Q: What does DFT (r2SCAN) give for SrIr2Al3 in Cmcm?
A: The energy above the convex hull is 4 meV/atom, the atomisation energy per atom is 5.29 eV per atom, the DOS(E<sub>F</sub>) is 0.37 per eV per atom, the unenhanced Sommerfeld coefficient γ is 5.28 mJ/(mol K²), the mass density is 8.07 g cm⁻³ and the DFT+SOC formation energy is -0.806 eV per atom.

Task: estimate the DFT (r2SCAN) result for NiIn with zinc occupying 6 out of 12 nickel sites and antimony occupying 1 out of 12 indium sites (remark: it fails the test of stability).
Answer: volume change relative to the constituent elements -3.81 %, formation enthalpy -0.115 eV/atom and formation energy relative to competing phases 0.077 eV/atom

Q: What does DFT (r2SCAN) give for FeCo<sub>2</sub> in Cmmm?
A: The energy above the convex hull is 44 meV/atom, the atomisation energy per atom is 4.81 eV per atom, the DOS(E<sub>F</sub>) is 0.68 per eV per atom, the unenhanced Sommerfeld coefficient γ is 4.80 mJ/(mol K²) and the mass density is 8.54 g cm⁻³.

Task: estimate the PBEsol+DMFT result for TiTa3B4 in Pmm2 (-2.4% uniaxial strain along [001]).
Answer: electronic specific heat coefficient 4.152 mJ/(mol K²)

Q: What does r2SCAN+rVV10 give for a-HfSiAlON (21 at.% Hf, 15.2 at.% Si, 2.7 at.% Al, 30.6 at.% O and 30.6 at.% N) (remark: a learned potential made the glass)?
A: The S<sub>vib</sub>(300 K) is 2.02 k_B per atom and the energy of zero-point motion is 85.1 meV/atom.

In the lab, CaSO4 (Cmcm) shows a linear thermal expansion coefficient of 16 10⁻⁶/K (293 to 873 K), a linear thermal expansion coefficient of 12.3 10⁻⁶/K (295 K, high-temperature X-ray powder diffraction) and a heat capacity of 99.7 J/(mol K) (298 K, anhydrous).
Task: estimate the DFT (r2SCAN) result for anhydrous calcium sulfate (CaSO<sub>4</sub>) in I4<sub>1</sub>/amd.
Answer: lowest optical phonon frequency at Γ (imaginary shown as negative) 87.71 cm-1, direction-averaged CLTE at 300 K 9.652 10⁻⁶/K, linear thermal expansivity normal to the c-axis at 300 K 9.792 10⁻⁶/K, linear thermal expansivity along c at 300 K 9.373 10⁻⁶/K, Grüneisen coefficient at a temperature of 300 K 1.057 and Cp (300 K) 98.82 J/(mol K)

Task: estimate the PBEsol+DMFT result for Ta<sub>2</sub>MnFeIr<sub>2</sub>Al<sub>2</sub> in P-4m2.
Answer: electronic specific heat coefficient 34.288 mJ/(mol K²)

Task: estimate the PBEsol+DMFT result for Ti<sub>6</sub>CrSb<sub>2</sub> in Amm2 (-2% uniaxial deformation along [001]).
Answer: electronic specific heat coefficient 25.092 mJ/(mol K²)

Q: What does PBEsol+DMFT give for BaRuSb in P4/nmm?
A: The electronic specific heat coefficient is 5.688 mJ/(mol K²).

Task: estimate the DFT (r2SCAN) result for CuSn with Ni on 4 of 10 Cu sites and Sb on 4 of 10 Sn sites.
Answer: volume change relative to the constituent elements -10.28 %, formation enthalpy -0.1391 eV/atom and formation energy relative to competing phases -0.0054 eV/atom

Q: What does PET-OMAD-S (machine-learned potential) give for BaGaBi in P3m1?
A: The lowest optical phonon frequency at Γ (imaginary shown as negative) is 84.09 cm-1, the direction-averaged CLTE at 300 K is 17.40 10⁻⁶/K, the Grüneisen coefficient at a temperature of 300 K is 1.264, the Cp (300 K) is 75.06 J/(mol K) and the entropy at 298.15 K is 152.76 J/(mol K).

Task: estimate the DFT (r2SCAN) result for Ir3In2Sn2 in C2/m.
Answer: energy above the convex hull 114 meV/atom, atomisation energy per atom 4.83 eV per atom, DOS(E<sub>F</sub>) 0.61 per eV per atom, unenhanced Sommerfeld coefficient γ 10.08 mJ/(mol K²), mass density 12.33 g cm⁻³ and DFT+SOC formation energy -0.154 eV per atom

Task: estimate the r2SCAN, harmonic, at constant volume result for Sr<sub>2</sub>HfO<sub>4</sub> in P4<sub>2</sub>/ncm.
Answer: r2SCAN harmonic phonon heat capacity at 298 K 146.3 J/(mol K)

Task: estimate the DFT (r2SCAN) result for Ni<sub>2</sub>In<sub>3</sub> with iron occupying 1 out of 8 nickel sites and gallium occupying 4 out of 12 indium sites.
Answer: volume change relative to the constituent elements -12.27 %, formation enthalpy -0.2223 eV/atom and formation energy relative to competing phases 0.0472 eV/atom

Task: estimate the DFT (r2SCAN) result for Yb<sub>2</sub>OS<sub>2</sub> in P2<sub>1</sub>/c.
Answer: energy above the convex hull 55 meV/atom, atomisation energy per atom 5.09 eV per atom, DOS(E<sub>F</sub>) 0.37 per eV per atom, unenhanced Sommerfeld coefficient γ 4.35 mJ/(mol K²), mass density 7.61 g cm⁻³ and DFT+SOC formation energy -2.569 eV per atom

Task: estimate the DFT (r2SCAN) result for Ca<sub>4</sub>Fe<sub>9</sub>O<sub>17</sub> in C2.
Answer: energy above the convex hull 15 meV/atom, atomisation energy per atom 5.39 eV per atom, DOS(E<sub>F</sub>) 0.18 per eV per atom, unenhanced Sommerfeld coefficient γ 12.6 mJ/(mol K²) and mass density 4.45 g cm⁻³

Task: estimate the DFT (r2SCAN) result for Y<sub>2</sub>Cr<sub>4</sub>Zn<sub>3</sub>C<sub>3</sub> in C2/c.
Answer: energy above the convex hull 14 meV/atom, atomisation energy per atom 4.37 eV per atom, DOS(E<sub>F</sub>) 0.38 per eV per atom, unenhanced Sommerfeld coefficient γ 10.8 mJ/(mol K²) and mass density 6.27 g cm⁻³

Measurements on Cu(IO3)2 (phase not stated) find a standard entropy of 222 J/(mol K) (298.15 K).
Task: estimate the harmonic phonons (r2SCAN+U+rVV10, with PBEsol+U's Born charges) result for α-cupric iodate (Cu(IO3)2).
Answer: zero-point energy (r2SCAN+U) 63.5 meV/atom, r2SCAN+U vibrational entropy S<sub>vib</sub> at 298 K 206.1 J/(mol K) and harmonic lattice specific heat at T = 298 K at the r²SCAN+U level 173.7 J/(mol K)

Q: What does PBEsol+DMFT give for ScNb<sub>2</sub>In<sub>3</sub> in Cmmm?
A: The electronic specific heat coefficient is 7.698 mJ/(mol K²).

Q: What does r2SCAN+rVV10 give for ordered Ba<sub>0.8</sub>Sr<sub>0.2</sub>Te in R-3m?
A: The phonon entropy at 50 K is 19.2 J/(mol K), the phonon entropy at 100 K is 45.8 J/(mol K), the phonon entropy at 200 K is 78.0 J/(mol K), the phonon entropy at 298 K is 97.4 J/(mol K), the phonon entropy at 600 K is 132.0 J/(mol K) and the phonon entropy at 1000 K is 157.6 J/(mol K).

Task: estimate the DFT (r2SCAN) result for Ba<sub>2</sub>IrAgZn<sub>6</sub> in Fm-3m.
Answer: energy above the convex hull 94 meV/atom, atomisation energy per atom 2.52 eV per atom, DOS(E<sub>F</sub>) 0.34 per eV per atom, unenhanced Sommerfeld coefficient γ 8.1 mJ/(mol K²), mass density 6.76 g cm⁻³ and DFT+SOC formation energy -0.231 eV per atom

Q: What does r2SCAN, harmonic, at constant volume give for Sc3ZnO in Pm-3m?
A: The r2SCAN harmonic phonon heat capacity at 298 K is 109.0 J/(mol K).

Task: estimate the DFT (r2SCAN) result for Rb<sub>3</sub>AuGe<sub>4</sub> in Pmmn.
Answer: phonon entropy at 50 K 88.8 J/(mol K), phonon entropy at 100 K 185.6 J/(mol K), phonon entropy at 200 K 308.0 J/(mol K), phonon entropy at 298 K 384.0 J/(mol K), phonon entropy at 600 K 521.6 J/(mol K) and phonon entropy at 1000 K 623.2 J/(mol K)

Q: What does r2SCAN+rVV10 give for Na<sub>2</sub>AuBi in Cmcm?
A: The C<sub>V</sub>,m at 50 K is 54.8 J/(mol K), the C<sub>V</sub>,m at 100 K is 82.0 J/(mol K), the C<sub>V</sub>,m at 200 K is 94.4 J/(mol K), the C<sub>V</sub>,m at 298 K is 97.2 J/(mol K), the C<sub>V</sub>,m at 600 K is 99.2 J/(mol K) and the C<sub>V</sub>,m at 1000 K is 99.6 J/(mol K).

Q: What does DFT (r2SCAN) give for CaSc3 in P-6m2?
A: The energy above the convex hull is 121 meV/atom, the atomisation energy per atom is 3.42 eV per atom, the DOS(E<sub>F</sub>) is 0.77 per eV per atom, the unenhanced Sommerfeld coefficient γ is 7.32 mJ/(mol K²) and the mass density is 2.59 g cm⁻³.

Task: estimate the r2SCAN+rVV10 result for ordered LaTe<sub>2</sub>Se<sub>0.5</sub>S<sub>0.5</sub> in Amm2.
Answer: atomisation energy per atom 4.49 eV per atom, DOS(E<sub>F</sub>) 0.16 per eV per atom, unenhanced Sommerfeld coefficient γ 1.48 mJ/(mol K²), mass density 6.37 g cm⁻³ and DFT+SOC formation energy -1.458 eV per atom

Task: estimate the DFT (r2SCAN) result for Y12Co5Al in Immm.
Answer: energy above the convex hull 0.0 meV/atom, atomisation energy per atom 4.39 eV per atom, DOS(E<sub>F</sub>) 0.66 per eV per atom, unenhanced Sommerfeld coefficient γ 28.1 mJ/(mol K²) and mass density 5.19 g cm⁻³

Task: estimate the PBEsol+DMFT result for a (001) film of Rh3Ni4 (about 12 Å thick ({100} on the underlying cubic axes)).
Answer: electronic specific heat coefficient 67.725 mJ/(mol K²)

Task: estimate the DFT (r2SCAN) result for Ba<sub>3</sub>Ho<sub>2</sub>Cu<sub>2</sub>PtO<sub>10</sub> in C2/m.
Answer: phonon entropy at 50 K 40 J/(mol K), phonon entropy at 100 K 131 J/(mol K), phonon entropy at 200 K 306 J/(mol K), phonon entropy at 298 K 445 J/(mol K), phonon entropy at 600 K 727 J/(mol K) and phonon entropy at 1000 K 949 J/(mol K)

Task: estimate the PBEsol+DMFT result for CrRu<sub>5</sub> in Cmmm.
Answer: electronic specific heat coefficient 22.362 mJ/(mol K²)

Task: estimate the r2SCAN+rVV10 result for SrPd<sub>2</sub>Bi<sub>2</sub> in C2/m.
Answer: energy above the convex hull 26 meV/atom, atomisation energy per atom 3.80 eV per atom, DOS(E<sub>F</sub>) 0.40 per eV per atom, unenhanced Sommerfeld coefficient γ 4.70 mJ/(mol K²), mass density 9.31 g cm⁻³ and DFT+SOC formation energy -0.571 eV per atom

Q: What does DFT (r2SCAN) give for KAuO in I4/mmm?
A: The C<sub>V</sub>,m at 50 K is 26.4 J/(mol K), the C<sub>V</sub>,m at 100 K is 44.4 J/(mol K), the C<sub>V</sub>,m at 200 K is 59.4 J/(mol K), the C<sub>V</sub>,m at 298 K is 66.0 J/(mol K), the C<sub>V</sub>,m at 600 K is 72.3 J/(mol K) and the C<sub>V</sub>,m at 1000 K is 73.8 J/(mol K).